First-principles data

Compound	Symmetry	System	observed	Method	Remark	Result
inverse spinel Mg2TiO4	Imma	-	-	r²SCAN	has imaginary modes	min. phonon freq. (imag. as negative) -37 cm⁻¹; phonon cut-off frequency ν_max 802 cm⁻¹; highest LO phonon frequency at Γ 802 cm⁻¹
Zr2Y3N4(01-13) slab	P-3m1, No. 164	-	-	r2SCAN+rVV10	-	work function 2.55 eV
Pd4Yb3	R-3, No. 148	-	-	r²SCAN	-	DOS(EF) 2.14 per eV per atom
ordered Cd0.2Zn0.8Se	R3m, No. 160	hydrogen interstitial, at the allowed chemical potentials that minimize its formation energy	-	r2SCAN with HSE06 band edges	-	E_f(q = +1, EF = E_VBM) 0.90 eV; E_f(q = 0, EF = E_VBM) 2.75 eV; E_f(q = -1, EF = E_VBM) 3.55 eV
A15 Mo3Ge	-	-	density = 9.7 g/cm³ (cubic)	r²SCAN	-	theoretical density 9.96 g/cm3; decomposition energy (negative if stable) -85 meV/atom; cohesive energy per atom 5.35 eV per atom; electronic density of states at the Fermi level N(EF) 0.46 per eV per atom
ZnPtRhNb	I-4m2, No. 119	-	-	r²SCAN	-	Zn 3d electron count per atom (filled states) 9.9; zinc 3d band centre (filled states only, Fermi level at zero) -7.79 eV
MoGa3O6	Ia-3, No. 206	-	-	r²SCAN	-	formation enthalpy -1.94 eV per atom
Ta2FeSe6	C2/m, No. 12	-	-	r2SCAN+rVV10	-	magnetic moment per atom 0.00 Bohr magnetons per atom
Ag6CdHg2Sn3S6Se6	P1	-	-	PBEsol	-	energy of mixing ΔE_mix (reference states: Ag2HgSnS2Se2 and Ag2CdSnS2Se2, both in space group P1) 0.157 meV/atom
strontium germanate	P-1, No. 2	oxygen-site vacancy, crystallographic site 2i, (x, y, z) = (0.04, 0.41, 0.4)	-	HSE06	further charges may be stable	(+2/0) charge transition level above the VBM 2.44 eV; (+2/0) charge transition level below the CBM 2.81 eV
Sn2CuCa	P21/m, No. 11	-	-	r²SCAN	-	Fermi-level DOS including spin-orbit effects 0.26 per eV per atom
In2Bi2S3O3	P1, No. 1	-	-	PBEsol	-	direction-averaged hole mass mh (harmonic mean) 1.077 m_0; arithmetic mean of the Voigt and Reuss shear moduli 20.91 GPa; Young's modulus E in the Hill approximation 56.65 GPa; highest Γ-point phonon frequency of the simulation cell 509.3 cm⁻¹; energy of mixing ΔE_mix (reference states: BiInO3 and BiInS3, both in space group R-3) 85.85 meV/atom; νH 0.354
Sn2Pd2Rh	Cmc21, No. 36	-	-	r²SCAN	-	Drude plasma energy ħΩ_p 3.89 eV; √⟨v_F²⟩ 4.86 ×10⁵ m/s; ρ0λ product 17.5 ×10⁻¹⁶ Ω m²; lowest plasma frequency ωp 2.44 eV; ħω_p (max) 4.47 eV; electrical resistivity times electron mean free path (ρ·λ) for transport along the best axis 13.8 ×10⁻¹⁶ Ω m²
Hf5Ti4N10	P2/m	-	-	r²SCAN	-	theoretical density 9.52 g/cm3; decomposition energy (negative if stable) 38 meV/atom; cohesive energy per atom 7.06 eV per atom; electronic density of states at the Fermi level N(EF) 0.31 per eV per atom
WCrRh6	P4/mmm	-	-	r²SCAN	-	tungsten site moment 0.08 μ_B; chromium site moment 2.83 μ_B
RuMgLa	P-62m, No. 189	-	-	r²SCAN	-	volume 22.0 Å3/atom
Cu2SrSiS4	I-42m, No. 121	-	Cu2SrSiS4 (P3121): band gap = 3.04 eV (powder, 295 K, diffuse reflectance)	HSE06	-	computed band gap 2.56 eV
GaTi4S8	F-43m, No. 216	-	-	r²SCAN	-	formation enthalpy -1.48 eV per atom
Hf3Sr2O8	C2/m, No. 12	nitrogen at the oxygen position, crystallographic site 4i, (x, y, z) = (0.1, 0, 0.41)	-	r2SCAN with HSE06 band edges	further charges may be stable	(0/-1) charge transition level above the VBM 2.11 eV; (0/-1) charge transition level below the CBM 3.84 eV
Y3LaBa3O9	R3, No. 146	-	-	r2SCAN+D3(BJ)	-	average ε∞ 3.912; zero-frequency electronic refractive index (directional average) 1.978; double refraction (ne − no) 0.016
Bi2Pt2O7	Fd-3m	holes	-	HSE06 + SOC	-	maximum power factor divided by relaxation time at 300 K 4.4 ×10¹⁰ W/(m K² s); maximum power factor divided by relaxation time at 600 K 12 ×10¹⁰ W/(m K² s); maximum power factor divided by relaxation time at 900 K 21 ×10¹⁰ W/(m K² s)
MnZn2MgS4	I-42m, No. 121	-	-	r²SCAN	-	electron effective mass 0.37 m_0
ScY2La3Te6	C2/m, No. 12	-	-	r2SCAN+rVV10	-	volume-specific absorption cross-section σ_abs/V of a small sphere in H₂O (400–700 nm) 21 μm²/μm³; volume-specific absorption cross-section σ_abs/V of a small sphere in H₂O (700–1350 nm) 21 μm²/μm³
zinc nitride	Ia-3, No. 206	-	-	r²SCAN	-	centroid of the phonon DOS 282 cm⁻¹; θD (from mean phonon frequency) 540 K; maximum phonon gap width Δω_max 75 cm⁻¹; zero-point energy 52.4 meV/atom; specific heat at constant volume at 298 K 0.463 J g⁻¹ K⁻¹
rutile magnesium fluoride	-	fluorine interstitial	-	HSE06	-	zero-phonon line energy E_ZPL for capture of an electron by the defect with charge 0 6.37 eV; Franck–Condon relaxation energy on electron trapping by the 0 charge state 3.23 eV; emission peak energy for radiative electron capture in charge state 0 3.14 eV; emission FWHM at 300 K for electron capture in charge state 0 1.22 eV
ordered CaGe0.5Si0.5	P21/m, No. 11	-	-	r²SCAN	-	interband part of Im ε(ω) at a photon energy of 3 eV 13; interband part of Im ε(ω) at a photon energy of 5 eV 7.2
EuHfSi2O7	C2	-	-	r²SCAN	-	elastic tensor component C11 291 GPa; elastic tensor component C12 88.8 GPa; elastic tensor component C13 109 GPa; elastic tensor component C22 194 GPa; elastic tensor component C23 123 GPa; elastic tensor component C33 220 GPa
ordered Sr0.5Ca0.5Ge(001) slab	Pmc21, No. 26	terminated by Sr over Ge and, on the other side, terminated by Ca over Ge	-	r²SCAN	-	mean specific surface energy 0.96 J m⁻²; directionally averaged mean tensile surface stress f 0.8 N/m
ordered Hf0.2Ti0.8In	P4/mmm, No. 123	-	-	r2SCAN + SOC	-	local orbital moment on Hf for spin quantisation along the a axis -0.002 μ_B
ReMoNdO8	P21/c, No. 14	-	-	r²SCAN	-	O 2p electron count per atom (filled states) 4.7; VBM-referenced center of mass of the occupied O 2p partial DOS -2.01 eV
NiMg14CuO16	Pmmm, No. 47	-	-	r2SCAN+U	-	volume 9.3 Å3/atom
CdMn2Cl6	P-31m	-	-	r2SCAN+U+rVV10	-	magnetic moment per atom 0.00 Bohr magnetons per atom